## Mn$_{4}$Sr$_{2}$Si$_{3}$Ge (Amm2, orthorhombic)
optB86b-vdW results
density of states within about 0.2 eV of the Fermi level: 0.589 states/eV per atom
spin polarisation near the Fermi level: -29.65 %
largest spin moment on one atom: 1.993 μB

## Ga$_{2}$B$_{2}$As$_{3}$Sb (P3m1, trigonal)
HSE06 results
density of states within about 0.2 eV of the Fermi level: 0.135 states/eV per atom

## Ti2AlC MAX phase (P63/mmc), -3% uniaxial strain along [1-100], other dimensions held
MS-PBEl results
density of states within about 0.2 eV of the Fermi level: 0.357 states/eV per atom
energy relative to the unstrained cell: 13.15 meV/atom
uniaxial stress, positive in tension: -10.14 GPa

## Cu$_{7}$Ag (Fm$\bar{3}$m, cubic)
PBEsol results
density of states within about 0.2 eV of the Fermi level: 0.317 states/eV per atom
shear modulus (Hill average): 59.75 GPa
Young's modulus (Hill average): 159.3 GPa
elastic constant C11: 201.2 GPa
elastic constant C12: 137.9 GPa
elastic constant C44: 91.33 GPa

## In$_{3}$Ni$_{7}$ (C2/m, monoclinic), (100) surface plane, 19.5 Å thick layer
HSE06 results
density of states within about 0.2 eV of the Fermi level: 0.413 states/eV per atom

## PtMg$_{2}$ (C2/c, monoclinic)
WC results
density of states within about 0.2 eV of the Fermi level: 0.287 states/eV per atom

## AlPd$_{4}$La (Cmmm, orthorhombic)
r2SCAN-L results
density of states within about 0.2 eV of the Fermi level: 0.330 states/eV per atom

## Lu$_{3}$CP (Cmcm, orthorhombic)
r2SCAN+SOC results
density of states within about 0.2 eV of the Fermi level: 0.644 states/eV per atom

## LuPd2Sn (Fm-3m), on the lattice of ScPd2Sn
r2SCAN+SOC results
density of states within about 0.2 eV of the Fermi level: 0.398 states/eV per atom
mean Fermi velocity: 5.956 10⁵ m/s

## YTe$_{2}$, (100) slab, about 11 Å thick, with sulfur in place of the outermost tellurium
r²SCAN results
remark: doubtful
density of states within about 0.2 eV of the Fermi level: 0.304 states/eV per atom

## Co$_{2}$FeGe$_{4}$ (C2/m, monoclinic), +1.6% biaxial strain parallel to (001)
BEEF-vdW results
density of states within about 0.2 eV of the Fermi level: 0.509 states/eV per atom
spin polarisation near the Fermi level: -14.47 %
largest spin moment on one atom: 0.430 μB

## L12 Pt$_{3}$Cr, +1.5% biaxial strain parallel to (110)
PBEsol results
density of states within about 0.2 eV of the Fermi level: 1.226 states/eV per atom
mean Fermi velocity: 3.144 10⁵ m/s
spin polarisation near the Fermi level: 56.59 %
largest spin moment on one atom: 2.691 μB
magnetocrystalline anisotropy (positive for an easy axis): 0.322 meV/atom
magnetocrystalline anisotropy per volume (positive for an easy axis): 3.522 MJ/m³
observed: unstrained Pt3Cr (Pm-3m): ordered moment = 2.88 μB (for Cr, polarized neutron diffraction)

## VO$_{2}$ (Fm$\bar{3}$m, cubic), in the WO$_{2}$ lattice
PBEsol results
density of states within about 0.2 eV of the Fermi level: 0.809 states/eV per atom
mean Fermi velocity: 1.224 10⁵ m/s
spin polarisation near the Fermi level: 99.99 %
shear modulus (Hill average): 77.22 GPa
Young's modulus (Hill average): 199.0 GPa
elastic constant C11: 421.0 GPa

## Cd$_{5}$S$_{2}$SeTe$_{2}$ (C2/m, monoclinic)
PBEsol results
density of states within about 0.2 eV of the Fermi level: 0.164 states/eV per atom

## InAuMg (F$\bar{4}$3m, cubic), (110) surface plane, 11.4 Å thick layer
LDA results
remark: doubtful
density of states within about 0.2 eV of the Fermi level: 0.448 states/eV per atom

## Zr$_{3}$S$_{2}$SeTe$_{3}$ (Cm, monoclinic), at p = 6 GPa
r2SCAN+rVV10 results
density of states within about 0.2 eV of the Fermi level: 0.432 states/eV per atom

## ZnAu$_{3}$ (P4/mmm, tetragonal)
SOGGA11 results
density of states within about 0.2 eV of the Fermi level: 0.286 states/eV per atom
mean Fermi velocity: 11.10 10⁵ m/s
Drude plasma energy (mean over directions): 8.374 eV
Drude plasma energy (in the basal plane): 8.481 eV
Drude plasma energy (along c): 8.155 eV
resistivity times mean free path, ρλ (mean over directions): 8.995 10⁻¹⁶ Ω m²

## PbCdRhIr (F$\bar{4}$3m, cubic), in the IrRhCdGa lattice
HSE06 results
density of states within about 0.2 eV of the Fermi level: 0.416 states/eV per atom
mean Fermi velocity: 5.226 10⁵ m/s

## V$_{2}$HfC$_{2}$ (Immm, orthorhombic)
LDA results
density of states within about 0.2 eV of the Fermi level: 0.333 states/eV per atom

## NbPt3 (Pm-3m), +1% biaxial strain in the (001) plane, other dimensions held
HSE06 results
density of states within about 0.2 eV of the Fermi level: 1.119 states/eV per atom
mean Fermi velocity: 2.808 10⁵ m/s
energy relative to the unstrained cell: 5.402 meV/atom
mean in-plane stress, positive in tension: 5.474 GPa

## L12 Pt$_{3}$Hf (Pm$\bar{3}$m, cubic)
rSCAN results
density of states within about 0.2 eV of the Fermi level: 0.064 states/eV per atom

## NiAgPd2In2 (P3m1)
WC results
density of states within about 0.2 eV of the Fermi level: 0.447 states/eV per atom

## Pt$_{3}$SSe$_{2}$Te$_{3}$ (P3m1, trigonal)
rev-vdW-DF2 results
density of states within about 0.2 eV of the Fermi level: 0.353 states/eV per atom

## FeLiNa$_{2}$H$_{6}$ (P$\bar{3}$m1, trigonal)
MN15-L results
density of states within about 0.2 eV of the Fermi level: 0.459 states/eV per atom
spin polarisation near the Fermi level: -100 %
largest spin moment on one atom: 1.319 μB